First-principles data

DFT (r2SCAN) gives Ti5Pt3 (Im-3m) a cell volume per atom of 15.6 Å³ per atom. r2SCAN+rVV10 predicts that Y6Bi5Te7 (Pmm2) has a cell volume per atom of 29.4 Å³ per atom. PET-MAD-S 1.6 (machine-learned potential) gives Li2RaGeSe4 (I-42m) a cell volume per atom of 27.4 Å³ per atom. r2SCAN+rVV10 gives Y3Sb2S (P-3m1) a cell volume per atom of 26.5 Å³ per atom. TM gives Cd3Hg2Se4Te (Imm2) a cell volume per atom of 29.8 Å³ per atom. DFT (r2SCAN) gives Hf2Pt2GaSb (I-42d) a cell volume per atom of 20.4 Å³ per atom. MACE-MPA-0 (machine-learned potential) predicts that CrV2CN2 (Fmmm) (-1% biaxial strain in the (001) plane) has a cell volume per atom of 8.4 Å³ per atom. r2SCAN+rVV10 gives C11H7ClFN3O (Cc) a cell volume per atom of 10.5 Å³ per atom. Experiment gives it a volume of 11.00 Å³/atom (120 K, diffraction). optPBE-vdW predicts that Bi5SbO8S (P1) has a cell volume per atom of 18.8 Å³ per atom. DFT (r2SCAN) predicts that RuCu2Zn5 (I4/mmm) has a cell volume per atom of 12.9 Å³ per atom. r2SCAN+rVV10 predicts that C22H34Al2N2 (P-1) has a cell volume per atom of 9.1 Å³ per atom. revPBE gives BaCuSeF (P4/nmm) a cell volume per atom of 21.6 Å³ per atom. DFT (r2SCAN) gives KClO4 (Pnma) a cell volume per atom of 14.9 Å³ per atom. As measured, KClO4 (Pnma) has a volume of 14.80 Å³/atom (120 K, diffraction). DFT (PBEsol) predicts that Au2Cu8Ge (C2/m) has a cell volume per atom of 13.4 Å³ per atom. r2SCAN+rVV10 gives NH4Be2(BO3)F2 (R3) a cell volume per atom of 8.2 Å³ per atom. PET-OMat-S+D3(BJ) (machine-learned potential) gives Mo3S4Se2 (Cm) (+3% biaxial strain in the (001) plane) a cell volume per atom of 18.6 Å³ per atom.